{"formula": "MnO6Sr2W", "sg": "P2_1/c, monoclinic", "case": "+1.6% biaxial strain in the (100) plane", "xc": "PBEsol+DMFT", "remark": "not the ground state", "largest lasting moment of a d shell in the paramagnet [μB]": 4.810, "largest instantaneous moment of a d shell [μB]": 4.830}
{"formula": "OsAl", "sg": "Pm-3m", "case": "(211) surface", "xc": "r2SCAN+rVV10", "surface energy [J/m2]": 3.03}
{"formula": "Ba3Fe2O9Pt", "sg": "P6_3mc, hexagonal", "xc": "r2SCAN+U shifted to the HSE06 gap", "computed onset above band gap [eV]": 0.00, "onset of direct absorption at 10 per μm [eV]": 0.99, "direct absorption at 589 nm [per μm]": 13, "efficiency of an ideal solar cell 0.5 μm thick by direct absorption [%]": 31.1}
{"formula": "MgTiN2", "sg": "I41/amd", "xc": "r2SCAN + spin-orbit coupling", "valence spin splitting [meV]": 0.00, "valence spin splitting coefficient α [eV Å]": 0.00, "conduction spin splitting [meV]": 0.00, "conduction spin splitting coefficient α [eV Å]": 0.00}
{"formula": "CaGe4Ir4Sr", "sg": "Cmmm, orthorhombic", "xc": "DFT-LDA", "formation energy [eV/atom]": -0.67}
{"formula": "CeLi2MoO4", "sg": "I-4m2, tetragonal", "xc": "r2SCAN+U shifted to the HSE06 gap", "refractive index at long wavelengths": 2.00, "electronic permittivity": 3.99, "refractive index at 589 nm": 2.05, "birefringence at long wavelengths": 0.029, "birefringence at 589 nm": 0.039, "onset of direct absorption at 1 per μm [eV]": 2.66}
{"formula": "AlMg2Zn2", "sg": "P4/mbm, tetragonal", "xc": "r2SCAN meta-GGA", "bulk modulus [GPa]": 62}
{"formula": "γ′-gallium selenide", "case": "at 600 K", "xc": "r2SCAN+rVV10", "median free path (heat carriers) [nm]": 53, "median speed (heat carriers) [km/s]": 2.2, "median lifetime (heat carriers) [ps]": 22}
{"formula": "cesium antimony bromide", "sg": "P-3m1, trigonal", "case": "gap: G0W0, wavelength: 589, thickness: 500", "xc": "r2SCAN+rVV10 with independent particles and G0W0's gap, where absorption reaches 1 per μm", "remark": "by direct transitions alone, 0.07 eV above the indirect gap", "photon energy at which absorption reaches 1 per μm [eV]": 3.22}
{"formula": "Au15Pd", "sg": "P-6m2, hexagonal", "xc": "r2SCAN meta-GGA", "absorption of a small sphere in water (400 to 700 nm) [μm²/μm³]": 28, "absorption of a small sphere in water (700 to 1350 nm) [μm²/μm³]": 2.4}
{"formula": "Bi2Sb2TeSe5", "sg": "P2/m", "xc": "r2SCAN+rVV10", "formation energy [eV/atom]": -0.31}
{"formula": "Au2CaF12", "sg": "P-4m2, tetragonal", "xc": "r2SCAN+rVV10", "volume [Å³/atom]": 15.6, "experiment": "volume = 14.15 Å³/atom (diffraction)"}
{"formula": "Co3Na4O8Pa", "sg": "C2/m, monoclinic", "xc": "r2SCAN+U", "electrons per atom (filled shells, Co 3d)": 7.1, "band centre from the valence band top (filled shells, Co 3d) [eV]": -3.50, "electrons per atom (filled shells, Pa 6d)": 1.7, "band centre from the valence band top (filled shells, Pa 6d) [eV]": -4.12, "electrons per atom (filled shells, Pa 5f)": 1.6, "band centre from the valence band top (filled shells, Pa 5f) [eV]": -2.27}
{"formula": "ILaPo", "sg": "Pmmn, orthorhombic", "xc": "r2SCAN+rVV10", "hole density of states mass [m_e]": 1.7, "effective density of valence states at 300 K [per cm³]": 5.5e+19, "distance to the next valence band [eV]": 0.01}
{"formula": "CsRbSeTe", "sg": "P3m1, trigonal", "case": "Sb substituting for Te (Sb(Te)), 1 in 9", "xc": "DFT (PBEsol)", "substitution energy [eV]": 1.46}
{"formula": "FeO5ScSr2", "sg": "Cmc2_1, orthorhombic", "xc": "HSE06 hybrid DFT", "computed least direct gap [eV]": 4.21}